Calculated properties

With r2SCAN, we obtain for Li4IrTcO6 (C2) a conduction-band density-of-states effective mass of 8.0 m₀, a conduction band effective density of states Nc at 300 K of 5.7e+20 cm^-3, a splitting between the lowest CB and the next like-spin CB of 1.68 eV, a spin splitting between the conduction band edges of 0.41 eV, an effective mass of a hole (m*h) of 4.0 m₀ and a mdh* of 5.1 m₀. Calculations on Fe(Ni) in HfNiP (P-6m2) (substituted fraction x = 1/12) with HSE06 yield a density of states N(E) averaged over approximately EF ± 0.4 eV of 0.349 states/eV per atom. With r2SCAN+rVV10 with HSE06 band edges, we obtain for the CrN(100) (Fm-3m)/ScPO4(110) (I41/amd) interface a band offset VBM(CrN) − VBM(ScPO4) of 3.87 eV and a band offset CBM(CrN) − CBM(ScPO4) of -1.22 eV. Calculations on the GaAs(100) (F-43m)/YN(100) (Fm-3m) interface with r2SCAN+rVV10 yield a W_sep of 1.16 J m⁻², a shortest nearest-neighbor distance across the interface of 1.98 angstrom and an interface dipole barrier of 1.83 eV. Calculations on Mg14ZnFeO16 (Pmmm) with r2SCAN yield a magnetic transition temperature (MFA) of 217 K, a TCW of -206 K, a bandwidth of the spin-wave dispersion of 29 meV and a maximum spin-wave velocity of 19 km s⁻¹. Calculations on Pb2ZnCoGe2O8 (P3) with r2SCAN+U yield a ρ of 6.30 g/cc and an E_hull (compound itself excluded from the hull) of 32 meV atom⁻¹. With r2SCAN, we obtain for Fe2CrSi (Fm-3m) an energy above the ground-state hull of 123 meV atom⁻¹, a cohesive energy of 4.45 eV atom⁻¹ and a ρ of 7.42 g/cc. Calculations on Cs2SnI3Cl (Immm) with r2SCAN+rVV10 yield a splitting of the top two valence bands of 1.84 eV. With r2SCAN, we obtain for Y3Au3Al8 (C2/m) an average Bader volume of Y of 15.9 Å³, an average Bader volume of Au of 33.1 Å³ and an average Bader volume of Al of 14.9 Å³. With r2SCAN, we obtain for Y6Si2SeS3 (C2/m) an absorption cross section per particle volume (C_abs/V) for a small sphere immersed in water, 400 to 700 nm of 18 μm²/μm³ and an absorption cross section per particle volume (C_abs/V) for a small sphere immersed in water, 700 to 1350 nm of 13 μm²/μm³. With r2SCAN + SOC, we obtain for NbV3O10 (P-4m2) a Seebeck coefficient at zero doping and 900 K with 1/τ(E) ∝ DOS(E) of -241 uV/K. Calculations on CaPd4Si4 (P42/nmc) with r2SCAN yield a ρ × λ (worst axis) of 21.2 ×10⁻¹⁶ Ω m². Calculations on barium manganite (BaMnO3) (P63mc) with r2SCAN+D3 yield a spin moment of manganese of 2.38 μB. Measurements on BaMnO3 (P63/mmc) find an ordered moment of 1.31 μB (for Mn, 1.7 K, neutron powder diffraction). With r2SCAN, we obtain for HfNb2Ga (Cmcm) a R at λ = 450 nm of 50 %, a R at λ = 550 nm of 59 %, a R at λ = 633 nm of 60 % and a R at λ = 650 nm of 60 %. Calculations on YIrSbO (P4/nmm) with r2SCAN yield a DOS at EF with SOC of 0.31 per eV per atom. Calculations on V(Se)⁰ in a sheet of Zr2TiSe6 (simulation box of 36 atoms) with r2SCAN yield a thickness between the outermost atoms of 3.321 angstrom, an avg. 1NN radial relaxation around the defect (+ outward, − inward) of 0.414 angstrom and a greatest distance moved by any host atom of 0.429 angstrom. With r2SCAN, we obtain for VFePdPt (I-4m2) a magnitude of ms(V) with SOC of 1.87 μB, a magnitude of ms(Fe) with SOC of 3.11 μB, a magnitude of ms(Pt) with SOC of 0.23 μB and a net spin moment μS from a spin-orbit calculation of 1.21 μB per formula unit. Calculations on SrSn2Br5Cl (Cm) with MS1 yield an electron band mass of 0.84 m₀. With r2SCAN with hybrid band edges, we obtain for the a-Ta0.8Ti0.2O2.4/Si insulator-semiconductor interface (remark: a learned potential made the glass; this method failed its lab check) a band offset CBM(Ta0.8Ti0.2O2.4) − CBM(Si) of 0.523 eV and a band offset VBM(Si) − VBM(Ta0.8Ti0.2O2.4) of 3.80 eV. With r2SCAN, we obtain for β′-gadolinium molybdate an elastic tensor component C44 of 26.6 GPa, an elastic tensor component C55 of 27.0 GPa and an elastic tensor component C66 of 33.8 GPa. Calculations on Rb3Ac3HfO8 (R-3m) with r2SCAN yield a Rb 4p PDOS per atom integrated over occupied states of 5.9, an occupied Rb 4p band center relative to the valence band maximum of -10.07 eV, an Ac 6d PDOS per atom integrated over occupied states of 1.1, an occupied Ac 6d band center relative to the valence band maximum of -1.90 eV, an Ac 5f PDOS per atom integrated over occupied states of 0.5 and an occupied Ac 5f band center relative to the valence band maximum of -1.32 eV. With r2SCAN, we obtain for NiCr11S16 (C2/m) a ⟨q_Bader⟩(Ni) of 0.84 e, a ⟨q_Bader⟩(Cr) of 1.35 e and a ⟨q_Bader⟩(S) of -0.98 e. With r2SCAN+rVV10, we obtain for Sr4Sn2Bi5 (P2/m) an interband contribution to ε2 at 3 eV of 8.5 and an interband contribution to ε2 at 5 eV of 5.6. Calculations on AuAlS2 (P63/mmc) with r2SCAN yield a shear modulus of 33.7 GPa, an E-modulus of 89.7 GPa, a Poisson ratio of 0.33, a ρ of 6.17 g/cc, an inverse volume compressibility of 78.2 GPa and an AU of 4.4.